Computed values

Crystal & Space group & System & Functional & Remark & Result & experimental value \\
\hline
ZnPd$_{2}$Cu & Fm$\bar{3}$m & +0.8% (110) biaxial strain & r2SCAN meta-GGA & - & lowest zone-center optical phonon frequency (negative if imaginary) 151.8 cm⁻¹ & - \\
a-As$_{27}$Te$_{73}$ & - & - & r²SCAN+rVV10 & a learned potential made the glass & material density 5.462 g/cm³; elastic modulus (E) 17.881 GPa; average coordination number 2.380; average bond length d$_{avg}$ 2.715 Å; formation energy E$_{f}$ 0.120 eV per atom & - \\
LiPaZrSe$_{4}$ & Imma & - & r²SCAN+rVV10 & - & Fermi-level DOS including spin-orbit effects 0.57 per eV per atom & - \\
MgCd$_{5}$S$_{2}$Te$_{4}$ & P3m1 & - & HISS & - & calculated electronic band gap 1.43 eV & - \\
Mn3Cr2Te8 & P-3m1 & - & r²SCAN+rVV10 & metallic, and in good metals electrons carry most of the heat & B/G 1.83; speed of sound (longitudinal) 3.33 km s⁻¹; transverse sound velocity 1.87 km s⁻¹; average speed of sound 2.08 km s⁻¹; Debye temp. 209 K; minimum lattice contribution to the thermal conductivity 0.45 W m-1 K-1 & - \\
orthorhombic Pb$_{3}$O$_{4}$ (100)/cubic CdS (110) heterostructure & - & - & r²SCAN+rVV10 with HSE06 band edges & - & valence-band edge of Pb$_{3}$O$_{4}$ above that of CdS 0.00 eV; conduction-band edge of Pb$_{3}$O$_{4}$ above that of CdS -0.37 eV & - \\
MoNiP$_{2}$ & P6$_{3}$/mmc & electron carriers & r²SCAN + SOC & The undoped crystal's own electrons and holes change the coefficient by 10 μV/K or more up to 10²¹ per cm³ at 300 K, up to 10²¹ at 600 K and up to 10²¹ at 900 K, and the second set's often at heavier doping and lower temperature too. Those values hang on the overlap, and on giving electrons and holes the same relaxation time. r2SCAN can close a real gap. HSE06 gives these bands no gap & thermopower at 900 K for a doping level of 1e+20 cm⁻³ -5 uV/K & - \\
RuO2 & Pa-3 & - & r²SCAN0 & - & shear modulus of a randomly oriented polycrystal 167 GPa; isotropic modulus of elasticity E 427 GPa; ν (polycrystalline) 0.275; C$_{11}$ 488 GPa; C$_{12}$ 231 GPa; C$_{13}$ 231 GPa & - \\
Y$_{2}$ZnTiO$_{6}$ & R$\bar{3}$ & - & r²SCAN+D3(BJ)-ATM & - & lowest zone-center optical phonon frequency (negative if imaginary) -83.19 cm⁻¹; direction-averaged optical dielectric constant 4.852; static refractive index n(0) averaged over directions 2.203; extraordinary minus ordinary refractive index -0.044 & - \\
trieuropium tetrasulfide (Eu$_{3}$S$_{4}$) & I$\bar{4}$3d & at the r²SCAN equilibrium geometry & mTASK & - & calculated electronic band gap 0.00 eV & optical gap = 1.7 eV (Th3P4 type, optical absorption edge) \\
HfZrIr$_{4}$Zn$_{2}$ & P4/mmm & - & r2SCAN meta-GGA & - & wavelength at the reflectance minimum 490 nm; reflectance R(λ$_{dip}$) 35 % & - \\
L12 Pt$_{3}$In & - & at T = 300 K & r2SCAN meta-GGA & - & median mean free path of heat-carrying phonons 12 nm; median velocity of the phonons responsible for heat conduction 1.7 km s⁻¹; thermal-conductivity-weighted median phonon lifetime 6.8 ps & - \\
TaV$_{4}$W$_{5}$ & P4/mmm & - & r2SCAN meta-GGA & - & calculated electronic band gap 0.00 eV & - \\
MnFe$_{3}$Si$_{8}$ & P4/mmm & - & r²SCAN + SOC & - & manganese orbital moment m$_{orb}$ for S ∥ c 0.004 Bohr magnetons & - \\
trinickel nitride (Ni$_{3}$N) & P6$_{3}$22 & - & r2SCAN meta-GGA & - & length of lattice vector a 4.573 Å; lattice parameter c 4.240 Å; D$_{calc}$ 8.221 g/cm³; mean nearest-neighbour distance 1.865 Å; distance from nickel to the closest atom in its first coordination shell 1.865 Å; distance from Ni to its farthest first-shell neighbor 1.865 Å & a = 4.594, c = 4.325 Å (powder X-ray diffraction); Ni3N (hexagonal, P6322): density = 7.66 g/cm³ \\
SrMg$_{2}$Hf$_{2}$O$_{7}$ & I4/mmm & - & HSE06 hybrid DFT & - & calculated minimum direct energy gap 5.83 eV; calculated electronic band gap E$_{g}$ with SOC included 5.31 eV; calculated spin-orbit-corrected direct band-gap energy 5.72 eV & - \\
Ti$_{3}$VC$_{3}$ & Cmcm & - & MACE-MPA-0 (machine-learned potential) & - & isotropic shear modulus μ (Hill approximation) 149.0 GPa; Hill-averaged Young's modulus 367.1 GPa; Hill-averaged Poisson ratio 0.232; polycrystalline longitudinal sound velocity 9.314 km s⁻¹; shear sound speed (polycrystalline) 5.504 km s⁻¹; Debye temperature from elastic wave velocities 813.3 K & - \\
AgGe$_{2}$As$_{3}$ & Cc & at T = 600 K & r2SCAN meta-GGA & - & cubic anharmonic force as a percentage of the harmonic force at classical thermal displacements 26; percentage contribution of four-phonon processes to the scattering of heat-carrying phonons 21 & - \\
AgCuSr₂As₂ & P-6m2 & - & r2SCAN meta-GGA & - & energy above the convex hull 26 meV per atom; E$_{coh}$ 3.59 eV per atom; D$_{calc}$ 5.79 g/cm³ & - \\
HfNb$_{3}$Ru$_{2}$N$_{6}$ & P3m1 & - & PET-OMAD-S (machine-learned potential) & - & lowest zone-center optical phonon frequency (negative if imaginary) -178.7 cm⁻¹ & - \\
CoNi7 & Fm-3m & - & r2SCAN meta-GGA & - & 1D u$_{rms}$(Co) at 298 K 0.063 Å; 1D u$_{rms}$(Ni) at 298 K 0.063 Å & - \\
HfW$_{2}$N$_{4}$ & Pmc2$_{1}$ & - & HSE06 hybrid DFT & - & calculated minimum direct energy gap 1.16 eV & - \\
CaV(PO$_{4}$)$_{2}$ & C2/m & - & r²SCAN+U & - & electric field gradient V$_{zz}$ at Ca -3.65 ×10²¹ V/m²; Ca-site field-gradient asymmetry parameter 0.84; Ca NQCC (absolute value) 3.60 MHz; max. NQR freq. (Ca) 0.714 MHz; electric field gradient V$_{zz}$ at V -5.30 ×10²¹ V/m²; V-site field-gradient asymmetry parameter 0.88 & - \\
gallium germanium telluride (GaGeTe) & R$\bar{3}$m & interstitial H atom, under the most favorable growth conditions for the defect & r²SCAN+rVV10 with HSE06 band edges & - & defect formation energy E^f for a mid-gap Fermi level 1.61 eV & - \\